Calculated properties

## BiIn2Pt9 (space group P4/mmm)
the RPA on formation and cohesion (on r2SCAN's orbitals) results
cohesive energy by the RPA: 5.14 eV per atom

## Ge4La3Pd4 (space group Immm)
r2SCAN+rVV10 results
shear modulus: 33 GPa
Young's modulus: 90 GPa

## Mg3IrO6 (space group R-3)
DFT (r2SCAN) results
electrons per atom (filled shells, Ir 5d): 6.0
band centre from the valence band top (filled shells, Ir 5d): -5.06 eV
electrons per atom (filled shells, O 2p): 5.2
band centre from the valence band top (filled shells, O 2p): -2.83 eV

## FeLaSi (space group P4/nmm)
DFT (r2SCAN) results
net magnetic moment: 0.0 μB per atom

## Ba2SiS4 (space group P21/m)
r2SCAN+rVV10 results
distance to the next valence band: 0.00 eV

## CsCl-type RuTi
PET-OMAD-S (machine-learned potential) results
formation energy: -0.7 eV per atom
measured: formation enthalpy -154 kJ/mol (calorimetry)

## ML WSe2 contacted by TaN (100)
r2SCAN+rVV10 results
spacing: 2.883 Å
work function of the contact: 3.120 eV
change of vacuum level on adding the sheet: 0.814 eV

## CsHS2O6F2 (space group C2/c)
DFT (r2SCAN) results
field gradient Vzz (F): 24.1 ×10²¹ V/m²
field gradient's asymmetry (F): 0.01

## Au3K3Sb2 (space group R-3m), Au vacancy defect (VAu)
r2SCAN+rVV10 with HSE06 band edges results
emission width at 300 K (hole capture at charge -1): 0.21 eV

## B6Mo2Ta3 (space group Cmmm)
DFT (r2SCAN) results
unscreened plasma energy of free electrons: 5.30 eV
least unscreened plasma energy over polarisations: 4.48 eV
lowest plasmon: 23.86 eV
plasmonic quality −ε1/ε2 at 633 nm: 0.16
sunlight absorbed by an opaque piece: 37 %
daylight through a 10 nm film: 24 %

## Al3Cu2PdRhZn (space group R3m)
HSEsol results
volume: 13 Å³ per atom

## NbSe2Te2Zr (space group C2/m)
rVV10 results
density: 6.118 g/cm³
mean distance to the nearest neighbour: 2.736 Å
lattice constant a: 14.66 Å
lattice constant b: 3.750 Å
lattice constant c: 6.511 Å
β of the conventional cell: 115.0 °

## IrNi2 (space group I4/mmm), (001) surface, 5.1 Å film
rVV10 results
work function: 5.1 eV

## Be4P2S (space group I-4m2)
hybrid DFT (HSE06) results
calculated band gap: 1.7 eV

## Re(0001) on Nb2C(0001) (anti-CdI2 structure)
r2SCAN+rVV10 results
work of separation: 5.50 J/m²
work of adhesion (at most twice the metal's surface energy): 5.50 J/m²
contact angle: 44.5 degrees
spacing: 2.37 Å

## Al3MoNi2 (space group P4/mmm)
OFR2 results
calculated band gap: 0.0 eV

## rock-salt AgCl (space group Fm-3m)
hybrid DFT (HSE06) results
Debye temperature: 148 K
measured: Debye temperature 183 K (298 K, calorimetric, fitted to room-temperature data)

## Al2Rb2Sb3 (space group C2/m), at a temperature of 300 K
r2SCAN+rVV10 results
remark: metallic, and in good metals electrons carry most of the heat; the lattice part leaves out scattering by electrons, so may be too high
lattice thermal conductivity: 0.67 W/(m K)
isotopically pure lattice thermal conductivity: 0.67 W/(m K)
lattice thermal conductivity in 100 nm grains: 0.57 W/(m K)
lattice thermal diffusivity: 0.57 mm²/s
isochoric heat capacity: 1.17 MJ/(m³ K)
heat capacity weighted anharmonic linewidth percent of frequency: 4.0

## BaCdP (space group C2/m)
r2SCAN+rVV10 results
electrons per atom (filled shells, Ba 5p): 6.0
band centre from the valence band top (filled shells, Ba 5p): -13.62 eV
electrons per atom (filled shells, Cd 4d): 10
band centre from the valence band top (filled shells, Cd 4d): -8.77 eV
electrons per atom (filled shells, P 3p): 4.8
band centre from the valence band top (filled shells, P 3p): -2.01 eV

## Ca2Cu4Ga3Mg (space group P-4m2)
DFT (r2SCAN) results
elastic constant (C11): 98.9 GPa
elastic constant (C12): 49.0 GPa
elastic constant (C13): 62.5 GPa
elastic constant (C33): 97.5 GPa
elastic constant (C44): 24.7 GPa
elastic constant (C66): 27.4 GPa

## L21 Co2FeGe
TM results
remark: doubtful: it includes the strain energy of another functional's geometry
formation energy: -0.3 eV per atom
measured: formation enthalpy -0.12 eV per atom (at 298 K, by direct synthesis calorimetry)

## BaCa2MgO8Si2 (space group P-3)
DFT (r2SCAN) results
band gap's slope at 300 K: -1.50 meV/K
band gap's zero point shift: -764 meV
band gap's shift at 300 K: -1029 meV
band gap's change from 0 to 300 K: -265 meV
mean electronic permittivity: 3.10

## 4H-AlN, Be incorporated on the Al sublattice (BeAl), Wyckoff 2b, x = 1/3, y = 2/3, z = 0.25, at the chemical potential limit most favourable to the defect
r2SCAN with HSE06 band edges results
remark: further charges may be stable
formation energy with Fermi level at valence band top (charge +3): 2.71 eV
formation energy with Fermi level at valence band top (charge +2): 3.00 eV
formation energy with Fermi level at valence band top (charge +1): 3.29 eV
formation energy with Fermi level at valence band top (charge 0): 2.42 eV
formation energy with Fermi level at valence band top (charge -1): 3.86 eV

## GaNZr3 (space group Cmcm)
DFT (r2SCAN) results
resistivity at 300 K of a square wire 8 nm wide in r2SCAN, with any correction for spin-orbit coupling: 23.7 μΩ cm
Drude lifetime of the electrons at 300 K in r2SCAN, with any correction for spin-orbit coupling: 9.9 fs
phonon-limited resistivity at 77 K by Ziman's formula in r2SCAN, with any correction for spin-orbit coupling: 4.40 μΩ cm
plasma energy in r2SCAN, with any correction for spin-orbit coupling: 3.84 eV
rise of the phonon-limited resistivity with temperature at 300 K: 0.380 % per K
ratio of the highest to the lowest resistivity by direction in r2SCAN, with any correction for spin-orbit coupling: 5.23